compound, symmetry, system, functional, calculated band gap [eV], measured
monoclinic Ag2CdP2S6, C2/c, -, HLE17, 2.7, "band gap 2.49 eV (298 K, diffuse reflectance)"
PtCu5Zn4, C2/m, -, DFT-r2SCAN, 0.0, -
triclinic Fe2B2O5, P-1, r2SCAN+U relaxed structure, G0W0 from r²SCAN with spin-orbit coupling, 2.9, band gap 3.6 eV (absorption edge from diffuse reflectance)
HfTi2Te5Se, Cc, -, HSE06+D3(BJ), 0.0, -
orthorhombic Ba2Bi2Se7, Imma, -, DFT-PBEsol, 0.0, -
Ni2In-type BaF2, -, at 16 GPa, DFT-r2SCAN, 6.4, BaF2 (Fm-3m) at ambient pressure: band gap 10.5 eV
tetragonal ordered Sn0.5Si0.5P, I-42d, same cell size and shape as ZnSiP2, DFT-r2SCAN, 0.0, -
triclinic AuSbS2, P-1, -, DFT-HSE06, 1.8, -
hexagonal Ba2Mg2Sb2O, P63/mmc, -, N12-SX, 1.2, -
orthorhombic Sr5Si2As6, Pbam, -, DFT-HSE06, 0.2, -
trigonal Sr6N3H2I, P-3m1, -, DFT-HSE06, 2.8, -
luzonite-type In3GaAs4, P-43m, -, G0W0 with spin-orbit coupling, 0.4, "In3GaAs4 (alloy, F-43m): band gap 0.57 eV (13 K, photoluminescence)"
rhombohedral LuCoH6, R-3m, "(0001)-plane biaxial strain: +2.25%, cell clamped out of plane", DFT-HSE06, 2.3, -
tetragonal Fr3TeF8, I-42m, -, DFT-r2SCAN, 0.5, -
RbCdCrF6, Imma, -, DFT-HSE06, 5.1, -
NbPt5Pd2, I4/mmm, -, DFT-HSE06, 0.0, -